Calculated properties

We ran rev-vdW-DF2 on PtTa2W in No. 123 and found that its density of states within about 0.2 eV of the Fermi energy is 0.809 states/eV per atom and its avg. Fermi velocity v_F is 3.891 10⁵ m/s.
When AlHf2N in No. 71 is calculated with r2SCAN+SOC, the density of states within about 0.2 eV of the Fermi energy is 0.501 states/eV per atom and the avg. Fermi velocity v_F is 4.374 10⁵ m/s.
When CdO6PtSn2 in No. 65 (+1.5% uniaxial deformation along [001], cell otherwise fixed) is calculated with rVV10, the density of states within about 0.2 eV of the Fermi energy is 0.079 states/eV per atom.
We ran LDA on Al2CuY in No. 63 and found that its density of states within about 0.2 eV of the Fermi energy is 0.407 states/eV per atom.
When AlPdY4Zn2 in No. 166 is calculated with r2SCAN+D3(BJ), the density of states within about 0.2 eV of the Fermi energy is 0.565 states/eV per atom.
When the (010) surface of Pd2AsTe in P21/c (9.7 Å film) is calculated with HSE06, the density of states within about 0.2 eV of the Fermi energy is 0.405 states/eV per atom.
When Al3AsInN3 in No. 160 is calculated with HSE06, the density of states within about 0.2 eV of the Fermi energy is 0.073 states/eV per atom.
When Cu7Rh in No. 225 is calculated with r2SCAN+rVV10, the density of states within about 0.2 eV of the Fermi energy is 0.435 states/eV per atom.
We ran r2SCAN on TaAlRu4 in F-43m and found that its density of states within about 0.2 eV of the Fermi energy is 1.081 states/eV per atom.
We ran PBEsol on the CrNb3(110) surface in No. 225 (9.0 Å thick) and found that its density of states within about 0.2 eV of the Fermi energy is 1.125 states/eV per atom.
We ran r2SCAN on AgAu3In2Sn3 in No. 156 (strained +2.25% in shear between [11-20] and [0001]) (remark: doubtful) and found that its density of states within about 0.2 eV of the Fermi energy is 0.288 states/eV per atom.
We ran HISS on BaRuP in P4/nmm and found that its density of states within about 0.2 eV of the Fermi energy is 0.439 states/eV per atom.
We ran r2SCAN-L on Os8Al in I4/mmm and found that its density of states within about 0.2 eV of the Fermi energy is 1.139 states/eV per atom.
We ran AM05 on P4Sc5Se in No. 166 and found that its density of states within about 0.2 eV of the Fermi energy is 0.225 states/eV per atom.
When HfNbPdTi in No. 99 is calculated with PBEsol, the density of states within about 0.2 eV of the Fermi energy is 0.804 states/eV per atom, the avg. Fermi velocity v_F is 3.900 10⁵ m/s, the G_VRH is 53.93 GPa, the Hill Young's modulus E_H is 144.9 GPa, the C11 is 202.8 GPa and the C12 is 147.3 GPa.
We ran PBEsol on hexagonal close-packed aluminium and found that its density of states within about 0.2 eV of the Fermi energy is 0.411 states/eV per atom and its avg. Fermi velocity v_F is 15.07 10⁵ m/s.
We ran LDA on AsB2In2P3 in No. 115 and found that its density of states within about 0.2 eV of the Fermi energy is 0.153 states/eV per atom.
We ran revTPSS on MoNiW2 in No. 123 and found that its density of states within about 0.2 eV of the Fermi energy is 0.791 states/eV per atom and its avg. Fermi velocity v_F is 5.425 10⁵ m/s.
When Hf2N3Nb2 in No. 44 (lattice parameters set to Hf2W2N3 values) is calculated with r2SCAN, the density of states within about 0.2 eV of the Fermi energy is 0.363 states/eV per atom.
When CrFe3Zr4 in No. 123 (lattice parameters set to Ti4CrFe3 values) is calculated with PBEsol, the density of states within about 0.2 eV of the Fermi energy is 0.736 states/eV per atom.
We ran HLE17 on InMg4Pd3 in No. 123 (ε_[001] = -2.4%, uniaxial) and found that its density of states within about 0.2 eV of the Fermi energy is 0.324 states/eV per atom.
When Au2InSb in No. 166 is calculated with r2SCAN, the density of states within about 0.2 eV of the Fermi energy is 0.433 states/eV per atom and the avg. Fermi velocity v_F is 11.14 10⁵ m/s.
When Ag6CdGe in P4/mmm is calculated with HSE06 (remark: doubtful: the cells may differ in a second way, such as a distortion that only some of them made, so their differences needn't come from the stated change), the density of states within about 0.2 eV of the Fermi energy is 0.317 states/eV per atom.
We ran PBEsol on L12 CrPt3 in No. 221 (under biaxial strain of +1.5% in the (110) plane) and found that its density of states within about 0.2 eV of the Fermi energy is 1.226 states/eV per atom, its avg. Fermi velocity v_F is 3.144 10⁵ m/s, its spin polarization near E_F is 56.59 %, its largest single-site spin moment (m_max) is 2.691 μ_B, its E_MCA (positive: easy axis, negative: easy plane) is 0.322 meV per atom and its uniaxial magnetocrystalline anisotropy constant K_u (positive for easy axis) is 3.522 MJ/m³. Experimentally, unstrained CrPt3 (Pm-3m) has an ordered moment of 2.88 μB (for Cr, polarized neutron diffraction).
We ran HSE06 on InNiPdSn in No. 99 (ε_[001] = -1.2%, uniaxial) and found that its density of states within about 0.2 eV of the Fermi energy is 0.262 states/eV per atom and its avg. Fermi velocity v_F is 9.228 10⁵ m/s.
When Pt8Zr in No. 139 is calculated with WC, the density of states within about 0.2 eV of the Fermi energy is 0.932 states/eV per atom.
We ran SCAN on Ge4MnNi in No. 123 and found that its density of states within about 0.2 eV of the Fermi energy is 0.362 states/eV per atom, its spin polarization near E_F is 4.69 % and its largest single-site spin moment (m_max) is 3.322 μ_B.
We ran PBEsol+SOC on Mn2CoGa in F-43m (+3.6% biaxial strain in the (001) plane, other dimensions held) and found that its density of states within about 0.2 eV of the Fermi energy is 0.773 states/eV per atom, its largest single-site spin moment (m_max) is 3.397 μ_B and its largest single-atom μ_orb (magnitude) is 0.063 μ_B.
We ran HSE06 on Ta6GeSi2 in P-62m and found that its density of states within about 0.2 eV of the Fermi energy is 0.693 states/eV per atom.
When Co2NiW in No. 123 (ε_[001] = +1.2%, uniaxial) is calculated with BEEF-vdW (remark: doubtful: the average over energy may be far from the value at the Fermi level itself, and can even change the other way), the density of states within about 0.2 eV of the Fermi energy is 0.599 states/eV per atom.
When NpPd2Si2 in I4/mmm is calculated with LDA (remark: not the ground state), the density of states within about 0.2 eV of the Fermi energy is 2.142 states/eV per atom, the spin polarization near E_F is 66.40 % and the largest single-site spin moment (m_max) is 3.346 μ_B.
When AgMg3Nb6 in No. 38 is calculated with LDA, the density of states within about 0.2 eV of the Fermi energy is 0.752 states/eV per atom.